Simulation summary

| formula | space group | system | theory | remark | result | lab value |
|---|---|---|---|---|---|---|
| Y3AsS | P21/m, No. 11 | - | r2SCAN+SOC | doubtful: it includes the strain energy of another functional's geometry | energy of formation -1.59 eV/atom | - |
| Os on c-BN(001) | - | - | DFT (r2SCAN) | - | interface energy 5.37 J/m² | - |
| SrCaSn2O6 | Pmn21, No. 31 | - | DFT (r2SCAN) | signs depend on the cell's orientation | Pockels coefficient (r33) -0.55 pm/V; Pockels coefficient (r51) 0.43 pm/V; Pockels coefficient (r23) 0.20 pm/V; Pockels coefficient (r42) 0.14 pm/V; Pockels coefficient (r13) 0.13 pm/V | - |
| LaCu2Sb2O4S2 | I4/mmm | - | r2SCAN+rVV10 | - | wavelength (dip in reflectance) 490 nm; reflectance (dip in reflectance) 20 % | - |
| LiZr2Rh2CuSn2 | R3m, No. 160 | temperature: 300 | Boltzmann equation in r2SCAN+rVV10 | - | mean lattice thermal conductivity at 300 K by the Boltzmann equation in r2SCAN 1.84 W/(m K); lattice thermal conductivity in its worst direction at 300 K by the Boltzmann equation in r2SCAN 1.80 W/(m K); ratio of the best direction's lattice thermal conductivity to the worst's at 300 K by the Boltzmann equation in r2SCAN 1.06; mean width of the phonons, as a share of their frequency, at 300 K by the Boltzmann equation in r2SCAN 3.60 %; share of the lattice thermal conductivity that is tunnelling between modes at 300 K by the Boltzmann equation in r2SCAN 14.57 % | - |
| NaMg2GaO4 | I-42m, No. 121 | - | DFT (PBEsol) | - | energy of formation -2.28 eV/atom | - |
| Ca2Ga(CN3)(CN2) | P1 | - | DFT (r2SCAN) | - | energy of formation -0.69 eV/atom | - |
| ScRhCl6 | C2 | - | r2SCAN+rVV10 | - | nearest neighbours (Rh–Cl) 2.35 Å; nearest neighbours (Sc–Cl) 2.48 Å | - |
| Ba2Sr3Ga2 | C2/m, No. 12 | - | DFT (r2SCAN) | - | elastic constant (C44) 9.7 GPa; elastic constant (C55) 6.3 GPa; elastic constant (C66) 8.1 GPa; elastic constant (C15) 0.0 GPa; elastic constant (C25) -1.4 GPa; elastic constant (C35) 3.6 GPa | - |
| ScAu2 | I4/mmm | - | DFT (r2SCAN) | - | unscreened plasma energy of free electrons 4.61 eV; least unscreened plasma energy over polarisations 4.17 eV; lowest plasmon 11.41 eV; sunlight absorbed by an opaque piece 51 %; daylight through a 10 nm film 20 %; width of hyperbolic range 0.00 eV | - |
| Ag2ScAlTe4 | I-4, No. 82 | - | hybrid DFT (HSE06) | - | calculated least direct gap 2.50 eV; calculated band gap with spin-orbit coupling 2.06 eV; calculated least direct gap with spin-orbit coupling 2.36 eV | - |
| MoZn2 | R-3m, No. 166 | on the lattice of MoPd2 | BEEF-vdW | - | density of states within about 0.2 eV of the Fermi level 0.569 states/eV per atom; mean Fermi velocity 4.741 10⁵ m/s | - |
| RbMgUCl6 | P-31c, No. 163 | - | r2SCAN+U | - | field gradient Vzz (Rb) -1.42 ×10²¹ V/m²; field gradient's asymmetry (Rb) 0.00; quadrupole coupling size (Rb) 4.58 MHz; highest NQR line (Rb) 2.29 MHz; field gradient Vzz (Mg) -0.133 ×10²¹ V/m²; field gradient's asymmetry (Mg) 0.00 | - |
| ZnRh2NiC | P4/mmm, No. 123 | - | hybrid DFT (HSE06) | without LO-TO splitting | top optical phonon 522 cm-1 | - |
| tetragonal moly disilicide | - | - | optB86b-vdW | - | elastic constant C33 495 GPa; elastic constant C44 194 GPa; elastic constant C66 192 GPa | C33 = 514.5 GPa, C44 = 207 GPa (C11b, single crystal, 0 K values), C66 = 193.6 GPa |
| SrY2S4 | Pnma, No. 62 | - | hybrid DFT (HSE06) | - | electronic permittivity 5.23; refractive index 2.29; birefringence 0.061; reflectance below the gap 0.153; electronic polarisability 24.1 Å³ per formula unit | - |
| ScRuZn2 | I4/mmm, No. 139 | - | DFT (PBEsol) | - | density of states within about 0.2 eV of the Fermi level 0.359 states/eV per atom; mean Fermi velocity 6.124 10⁵ m/s; shear modulus (Hill average) 51.62 GPa; Young's modulus (Hill average) 137.9 GPa; elastic constant C11 176.7 GPa; elastic constant C12 137.1 GPa | - |
| YInTi2O7 | Imma, No. 74 | - | r2SCAN+rVV10 | - | calculated band gap 1.95 eV | - |
| Cs2SnIBr3 | I4mm, No. 107 | - | r2SCAN+rVV10 | - | hole mass (in the ab plane) 0.11 m_e | - |
| FeSi2O6 | C2/c | - | hybrid DFT (HSE06) | - | calculated least direct gap 2.89 eV | - |
| PbZrO3 (lead zirconium oxide) | Amm2, No. 38 | (100)-oriented surface, PbO termination above ZrO2, from the bulk band edges | DFT (r2SCAN) | - | surface electron affinity 2.47 eV | - |
| Cs3NaCu2Cl6 | P-3m1, No. 164 | - | hybrid DFT (HSE06) | - | calculated band gap 3.65 eV | - |
| PrNpO4 | R-3m | - | DFT (r2SCAN) | 4f levels left out | energy above hull 0.0 meV/atom; density 8.94 g/cm³; net moment without 4f moments 2 μB per formula unit | - |
| Ba3Mg2Al7 | R-3m, No. 166 | - | DFT (r2SCAN) | - | nearest neighbours (Mg–Al) 2.91 Å; nearest neighbours (Al–Al) 2.96 Å; nearest neighbours (Ba–Al) 3.46 Å; nearest neighbours (Ba–Mg) 3.48 Å | - |